1. Hf₂TaWNi₄ (P4/mmm, No. 123): DFT (r2SCAN) formation energy -0.20 eV per atom
2. K₃CoO₄ (I4̄2m, No. 121): DFT (r2SCAN) volume 18.0 Å³ per atom
3. wurtzite ZnSe: DFT-PBE shear modulus (Hill average) 26.53 GPa, Young's modulus (Hill average) 68.84 GPa, elastic constant C11 94.53 GPa, elastic constant C12 42.71 GPa, elastic constant C13 31.27 GPa [expt.: ZnSe (F-43m): shear modulus = 29 GPa (polycrystal, 298 K), Young's modulus = 67.2 GPa (polycrystal, 298 K, chemical vapour deposited)]
4. Rb₂Mn₃Te₄ (Ccce, No. 68): r2SCAN+rVV10 volume 32.8 Å³ per atom
5. MoTaNbC₃ (I4mm, No. 107): optB86b-vdW density of states within about 0.2 eV of the Fermi level 0.387 states/eV per atom
6. LiAgB₂ (R3m, No. 160): linear response in PBEsol electron-phonon coupling λ 0.74
7. AgF₃ (R3̄c, No. 167): DFT (r2SCAN) density 4.51 g/cm³, energy above competing phases -40 meV/atom
8. NbNiP₂ (Pnma, No. 62): DFT-PBE formation energy -0.77 eV per atom
9. CsBH₄S₄ (P4/n, No. 85): DFT (r2SCAN) density 2.37 g/cm³, energy above competing phases 5 meV/atom, cohesive energy 3.35 eV/atom
10. LaCuIn (P6̄2m, No. 189): DFT (r2SCAN) density 7.47 g/cm³, energy above competing phases -7 meV/atom, cohesive energy 3.87 eV/atom, states at Fermi level 0.55 per eV per atom
11. Cs₃K₄I (R3̄m, No. 166): DFT (r2SCAN) spin polarisation of the current, negative for the minority spin 0.0 %, lowest plasma frequency of any direction 0.80 eV, highest plasma frequency of any direction 2.93 eV, resistivity times mean free path 48.7 10⁻¹⁶ Ω m², resistivity times mean free path, along the best axis 34.2 10⁻¹⁶ Ω m², resistivity times mean free path, along the worst axis 313.7 10⁻¹⁶ Ω m²
12. BaPb₂NiO₆ (P3̄1m, No. 162): DFT-PBE net magnetic moment 0.00 μB per atom
13. Lu5Ta2Nb3O20 (C2/c): r2SCANh net magnetic moment 0.00 μB per atom
14. Hf₃TeSe₂S₃ (Cmc2₁, No. 36): hybrid DFT (HSE06) computed least direct gap 1.94 eV
15. Na₂MgH₄ (I4/mmm, No. 139): r2SCAN+rVV10 volume 12.0 Å³ per atom
16. Mg₂CdSb₂ (P3̄m1, No. 164): r2SCAN+rVV10 formation energy -0.28 eV per atom
17. SmPaC2 (R-3m): DFT (r2SCAN) (remark: 4f moments left out) net magnetic moment 0.00 μB per atom
18. Ca₃La₃(BO₃)₅ (P6₃mc, No. 186): hybrid DFT (HSE06) computed least direct gap 6.54 eV
19. L12 LaSn3 (Pm-3m): DFT (r2SCAN) highest vibration at Γ, without the longitudinal shift 141 cm⁻¹, lowest optical vibration 44 cm⁻¹, root-mean-square frequency of the vibrations 88 cm⁻¹
20. BPSe4 (I-4): DFT-PBE hole mass (harmonic mean over directions) 0.423 m_e
21. La₂Pd₃Ge₄ (Cmcm, No. 63): a learned potential, quasi-harmonic to first order, on a structure that the potential relaxed and DFT didn't mean linear thermal expansion at 300 K by a learned potential 11.8 10⁻⁶/K, mean linear thermal expansion from 300 to 1000 K by a learned potential 12.2 10⁻⁶/K, mean Grüneisen parameter at 300 K by a learned potential 1.96, thermal pressure coefficient at 300 K by a learned potential 3.94 MPa/K, thermal expansion along a at 300 K by a learned potential 14.4 10⁻⁶/K, thermal expansion along b at 300 K by a learned potential 8.6 10⁻⁶/K
22. Ba₃ZnNb₂O₉ (P3̄m1, No. 164): DFT (r2SCAN) static dielectric constant 52.2 [expt.: Ba3ZnNb2O9 (phase not stated): static permittivity = 39.5 (ceramic, microwave frequency, sintered at 1350 C)]
23. CsLi₅S₃ (Pnnm, No. 58): DFT (r2SCAN) formation energy -1.42 eV per atom
24. MoPd₃ (I4/mmm, No. 139), on the lattice of NbPd3: DFT (r2SCAN) computed band gap 0.00 eV
25. CeZr₂O₆ (Pca2₁, No. 29): DFT (r2SCAN) static dielectric constant 30.1
26. LuRhH6 (F-43m): DFT (r2SCAN) formation energy -0.47 eV per atom
27. BaHg (R3̄m, No. 166): DFT-PBEsol (remark: doubtful) density 8.209 g/cm³
28. Ni₃In₂S₂ shandite: DFT (r2SCAN) density of states within about 0.2 eV of the Fermi level 0.411 states/eV per atom
29. TiCu₂Al (Fm3̄m, No. 225): DFT-PBEsol lattice constant a 5.960 Å, density 6.335 g/cm³, mean distance to the nearest neighbour 2.581 Å, shortest distance from Cu to its first shell of neighbours 2.581 Å, longest distance from Cu to its first shell of neighbours 2.581 Å [expt.: a = 6.024 Å (diffraction)]
30. LiCaH₃ (R3̄c, No. 167): hybrid DFT (HSE06) computed least direct gap 3.59 eV
31. hexagonal CdTe: Stillinger-Weber (force field) shear modulus (Hill average) 15.35 GPa, Young's modulus (Hill average) 38.93 GPa, energy relative to the zinc blende structure 0.00 meV/atom, Poisson's ratio (Hill average) 0.269, longitudinal speed of sound in a polycrystal 2.894 km/s, transverse speed of sound in a polycrystal 1.628 km/s [expt.: CdTe (F-43m): shear modulus = 13.9 GPa (polycrystal); CdTe (zincblende, F-43m): Young's modulus = 37 GPa, Poisson's ratio = 0.41, longitudinal speed of sound = 3.4 km/s (300 K), transverse speed of sound = 1.7 km/s (300 K)]
32. Mo3W (Fm-3m): DFT-PBEsol density of states within about 0.4 eV of the Fermi level 0.586 states/eV per atom, shear modulus (Hill average) 134.8 GPa, Young's modulus (Hill average) 350.4 GPa, highest zone-centre vibration of the computed cell 228.6 cm⁻¹, energy of mixing from Mo and W in the Im-3m structure -4.632 meV/atom, Poisson's ratio (Hill average) 0.300